Be2Bi4PbSn (I-4) by PBEsol → formation energy 0.2 eV/atom
KTl (P6_3/mmc), free carriers (electrons) by HSE06+SOC → highest power factor over relaxation time (with a coefficient of at least 100 microvolt per K, 300 K) 5.3 ×10¹⁰ W/(m K² s)
Pd2Sc2Sn (P4/mbm), (100)-oriented surface, 7.5 Å thick by PBEsol → density of states within about 0.2 eV of the Fermi level 0.616 states/eV per atom
AgCuS (Cmcm), holes by r²SCAN+SOC (remark: The undoped crystal's own electrons and holes change the coefficient by 10 μV/K or more up to 10¹⁹ per cm³ at 600 K and up to 10²⁰ at 900 K, and the second set's often at heavier doping and lower temperature too. Those values, of which some even have their sign reversed, hang on the gap, and on giving electrons and holes the same relaxation time. r2SCAN usually makes a gap too narrow. HSE06 gives these bands a gap of 1.03 eV) → highest power factor over relaxation time (300 K) 8.4 ×10¹⁰ W/(m K² s)
ScCoSn (Pnma) by r2SCAN → states at Fermi level with spin-orbit coupling 0.32 per eV per atom
titanite-type AlCaFO4Si, free holes by r²SCAN+SOC → Seebeck coefficient at 300 K (doping 1e+18 per cm³) 668 μV/K, Seebeck coefficient at 300 K (doping 1e+19 per cm³) 470 μV/K, Seebeck coefficient at 300 K (doping 1e+20 per cm³) 278 μV/K, Seebeck coefficient at 300 K (doping 1e+21 per cm³) 125 μV/K
Mg5RhY (Cmcm) by r2SCAN → elastic constant (C44) 27.7 GPa, elastic constant (C55) 55.4 GPa, elastic constant (C66) 35.4 GPa
Mg2Ga2Se4S (P-3m1) by r²SCAN+rVV10 → elastic constant (C11) 103 GPa, elastic constant (C12) 37.7 GPa, elastic constant (C13) 14.6 GPa, elastic constant (C33) 56.7 GPa, elastic constant (C44) 14.3 GPa, elastic constant (C14) 2.3 GPa
La5Ir2 (C2/c), dilute P solute by r2SCAN (remark: it replaces Ir; with a chemical potential of -2.08 eV for the replaced atom) → heat of solution from its element -3.17 eV
Ba4Nb2O9 (P6_3/m) by HSE06 → computed least direct gap 5.16 eV, computed band gap with spin-orbit coupling 5.15 eV
O11Sr4V4 (Pm) by HSE06 → electronic permittivity 5.72, refractive index 2.39, birefringence 0.168, reflectance below the gap 0.168, electronic polarisability 34.5 Å³ per formula unit
Ba2Ir3NiO12 (C2/m) by r²SCAN+U → quadrupole coupling size (Ni) 4.07 MHz, highest NQR line (Ni) 2.11 MHz
AlNbO4 (Cmcm) by BLYP → volume 13 Å³/atom
cubic RuAl(100) grown on bcc Nb(100) by r²SCAN+rVV10 → work of separation 6.06 J/m², shortest distance across 2.38 Å, contact potential 0.833 eV
GaMoO4F (P4/nmm) by r2SCAN (remark: has imaginary modes; without LO-TO splitting) → highest zone-center phonon 999 cm-1
La5O12Y3 (I2_12_12_1) by r2SCAN → strongest Raman line 321 cm-1, strongest Raman line percent of area 18, strongest Raman line efficiency 82 ×10⁻⁹ per cm per sr, total Raman efficiency 440 ×10⁻⁹ per cm per sr, mean electronic permittivity 3.93
Y8SiP3Se4 (R-3m) by r2SCAN → unscreened plasma energy of free electrons 4.24 eV, least unscreened plasma energy over polarisations 3.78 eV, lowest plasmon 1.39 eV, width of clear window above plasmon 0.01 eV, sunlight absorbed by an opaque piece 61 %, daylight through a 10 nm film 59 %
Hf2S (P63/mmc), -2.4% uniaxial strain along [1-100] by r2SCAN → mean transverse strain 0.673 %
B20 GeRu by r²SCANh → formation energy -0.4 eV/atom
Ba2Ga10Pd (I4/mmm), (100)-oriented surface, terminated by Ba2Ga10Pd over Ba2Ga10Pd by r2SCAN → tensile surface stress averaged over directions 1.5 N/m
CaGe2O5 (P-1), N_O, 2i position, fractional coordinates 0.38, 0.23, 0.07 by r²SCAN with HSE06 band edges → emission width at 300 K (electron capture at charge 0) 0.71 eV
alpha-V2O5 (Pmmn), O 1s core level by HSE06 → binding energy from the valence band top 526.58 eV
RbAtCl4 (I4/mcm) by HSE06 → computed band gap 3.4 eV
As4Ni4Ta5 (I4/m) by r2SCAN → mean Bader charge (Ta) 1.00 e, mean Bader charge (Ni) -0.15 e, mean Bader charge (As) -1.11 e
B-phase O2V by HSE06 → volume 11 Å³/atom [observed: volume = 11.42 Å³/atom (diffraction)]
V2Ru5Si (Pbam) by r2SCAN → mean Bader basin volume (V) 8.8 Å³, mean Bader basin volume (Ru) 15.5 Å³, mean Bader basin volume (Si) 10.1 Å³
D022 VPt3 (I4/mmm) by r²SCAN+rVV10 → density of states within about 0.2 eV of the Fermi level 0.751 states/eV per atom, mean Fermi velocity 4.030 10⁵ m/s, spin polarisation near the Fermi level 41.42 %, largest spin moment on one atom 1.284 μB [observed: VPt3 (phase not stated): ordered moment = 1 μB (for V, 1.7 K, atomically ordered)]
Zr2Ga/AlN(0001) interface by r2SCAN → interface energy 1.53 J/m²
gamma-GaSe (R3m), Br_Se, Wyckoff position 3a (0, 0, 0.29) by r²SCAN+rVV10 with HSE06 band edges → zero phonon line (hole capture at charge 0) 1.21 eV, relaxation energy (hole capture at charge 0) 0.73 eV, mean phonon energy (hole capture at charge 0) 16 meV, lower bound on the Huang Rhys factor (hole capture at charge 0) 46.8, classical barrier to nonradiative capture (hole capture at charge 0) 0.08 eV, emission peak if radiative (hole capture at charge 0) 0.48 eV
LuTiSi (P4/nmm), (001) surface, ending in Lu over Si by r2SCAN → moment within spheres of topmost atoms (Ti) 0.58 μB
AsFeS (P2_1/c), N_S, in the growth limit that most favours this defect by r²SCAN with HSE06 band edges (remark: further charges may be stable) → formation energy with Fermi level in mid gap 2.90 eV
Ga4Ni2RuSr (R-3m), 99Ru Mössbauer spectroscopy by r2SCAN → isomer shift against Ru metal (Ru) -0.52 mm/s, quadrupole coupling (Ru) -0.15 mm/s, field gradient Vzz (Ru) -1.92 ×10²¹ V/m², field gradient's asymmetry (Ru) 0.00